DFT results

We ran r²SCAN on ErPdZn (P6̄2m) and found that its energy above hull is 14 meV/atom, its states at Fermi level is 0.67 per eV per atom, its unenhanced Sommerfeld coefficient is 4.71 mJ/(mol K²) and its density is 9.93 g/cm³.

We ran r²SCAN on Y₃ScCu₄ (P4/mmm) and found that its energy above hull is 23 meV/atom, its cohesive energy is 4.22 eV/atom, its states at Fermi level is 0.56 per eV per atom, its unenhanced Sommerfeld coefficient is 10.64 mJ/(mol K²) and its density is 5.94 g/cm³.

We ran PBEsol+DMFT on CrIr₃ (P6₃/mmc) and found that its electronic heat capacity coefficient γ is 9.548 mJ/(mol K²).

When FeCoAl₂ (Fm3̄m) is calculated with GGA-PBEsol, the lowest optical phonon at the zone centre (negative if imaginary) is 242.2 cm⁻¹, the mean linear thermal expansion coefficient at 300 K is 8.764 10⁻⁶/K, the mean Grüneisen parameter at 300 K is 1.599, the heat capacity at constant pressure at 300 K is 88.56 J/(mol K) and the entropy at 298.15 K is 85.56 J/(mol K).

In the lab, LuCu2Si2 (I4/mmm) shows a Sommerfeld coefficient of 2.3 mJ/(mol K²) (polycrystal, low-temperature specific heat). When LuCu₂Si₂ (I4/mmm) is calculated with r²SCAN, the energy above hull is 0.0 meV/atom, the cohesive energy is 4.86 eV/atom, the states at Fermi level is 0.19 per eV per atom, the unenhanced Sommerfeld coefficient is 2.25 mJ/(mol K²) and the density is 7.92 g/cm³.

When BaCo₂Ge₂ (I4/mmm) (double counting: fixed, bands: r2scan, kelvin: 600) is calculated with r2SCAN+DMFT at 600 K with a fixed double counting, the magnetic ions' share of the states at the poorer edge of the gap by DMFT, taken as 0 if there is no gap or a wide band sets it is 0.00 % and the electronic heat capacity coefficient by DMFT is 4.5 mJ/(mol K²).

When Zr2Ir (I4/mcm) is measured, the Sommerfeld coefficient is 17.4 mJ/(mol K²) (by heat capacity, on a polycrystal). We ran r²SCAN on Zr₂Ir (I4/mcm) and found that its energy above hull is 33 meV/atom, its cohesive energy is 6.90 eV/atom, its states at Fermi level is 0.97 per eV per atom, its unenhanced Sommerfeld coefficient is 6.87 mJ/(mol K²), its density is 10.19 g/cm³ and its formation energy with spin-orbit coupling is -0.733 eV/atom.

When CuAgAl (P2₁/m) is calculated with r²SCAN, the energy above hull is 86 meV/atom, the cohesive energy is 3.53 eV/atom, the states at Fermi level is 0.27 per eV per atom, the unenhanced Sommerfeld coefficient is 1.89 mJ/(mol K²) and the density is 7.59 g/cm³.

When CaLaO(BO₃) (Pnma) is calculated with r²SCAN, the vibrational entropy (50 K) is 9.1 J/(mol K), the vibrational entropy (100 K) is 36.4 J/(mol K), the vibrational entropy (200 K) is 93.1 J/(mol K), the vibrational entropy (298 K) is 138.6 J/(mol K), the vibrational entropy (600 K) is 238.0 J/(mol K) and the vibrational entropy (1000 K) is 320.6 J/(mol K).

We ran PBEsol+DMFT on Mn₅Fe (Cmmm) and found that its electronic heat capacity coefficient γ is 44.322 mJ/(mol K²).

When SrSn₂ (P6₃mc) is calculated with r²SCAN, the energy above hull is 0.0 meV/atom, the cohesive energy is 3.38 eV/atom, the states at Fermi level is 0.07 per eV per atom, the unenhanced Sommerfeld coefficient is 0.51 mJ/(mol K²), the density is 5.31 g/cm³ and the formation energy with spin-orbit coupling is -0.605 eV/atom.

When HfIr₂Zn (Fm3̄m) is calculated with r2SCAN, harmonic, the ratio of the lowest phonon gap's upper edge to its lower (1 if there is no gap) by r2SCAN is 1, the zero-point energy by r2SCAN is 26.8 meV per atom and the vibrational entropy at 298 K by r2SCAN is 143.6 J/(mol K).

We ran a learned potential, harmonic, at constant volume, on a structure that the potential relaxed and DFT didn't on InSbS3 (P21/m) and found that its harmonic heat capacity at 298 K by a learned potential is 116.5 J/(mol K).

When Au (Fm-3m) is calculated with r²SCAN, the electrons part of heat capacity is 0.2 J/(mol K).

We ran r²SCAN on ordered SrIn₀.₂₅Ga₀.₇₅ (Pmm2) and found that its energy above hull is 35 meV/atom, its cohesive energy is 2.74 eV/atom, its states at Fermi level is 0.72 per eV per atom, its unenhanced Sommerfeld coefficient is 3.38 mJ/(mol K²) and its density is 4.29 g/cm³.

When CaLaRhGe₂ (C2/m) is calculated with r²SCAN, the energy above hull is 55 meV/atom, the cohesive energy is 4.71 eV/atom, the states at Fermi level is 0.54 per eV per atom, the unenhanced Sommerfeld coefficient is 6.35 mJ/(mol K²) and the density is 6.10 g/cm³.